Computed values

Formula  Symmetry  System  Functional  Mean atomic volume [Å^3/atom]  measured
intermetallic SrNi₂Zn₃  P4/nmm, tetragonal  -  r2SCAN+rVV10  18  -
Sc2O2Se  P-3m1  -  r2SCAN  14  -
Ti2TaCu6  P6/mmm  -  r2SCAN  13  -
copper molybdenum chloride Cu₂MoCl₆  R3̄, rhombohedral  -  rev-vdW-DF2  22  -
nickel niobium oxide NiNbO₄  I4₁md, tetragonal  -  r2SCAN  11  -
intermetallic CrRhIr  I4mm, tetragonal  -  r2SCAN  14  -
Hf4Ru5In  P4/mmm  -  r2SCAN  17  -
MoMn3As3  C2/m  -  r2SCAN+rVV10  16  -
HgI  Cmme  -  optB88-vdW  40  HgI (I4/mmm): volume 34.92 Å³/atom (150 K, diffraction)
C₅H₁₀N₁₀O₂  P1̄, triclinic  -  rVV10  10  volume 10.41 Å³/atom (100 K, diffraction)
MoK₃O₃F₃  R3, rhombohedral  -  MACE-MPA-0 (machine-learned potential)  19  -
Ag₂RbBrCl₂  P2₁/m, monoclinic  -  r2SCAN+rVV10  28  -
barium chromium ruthenium oxide BaCr₂RuO₆  Pnma, orthorhombic  -  r2SCAN+U  14  -
rocksalt SnTe  -  uniaxial [111] strain of +0.5%  r2SCAN  32  unstrained SnTe (Fm-3m): volume 31.11 Å³/atom (diffraction)
Pb2GeSn  Pmm2  -  PET-OMAD-S (machine-learned potential)  35  -
La3CoZn  C2/m  -  r2SCAN  27  -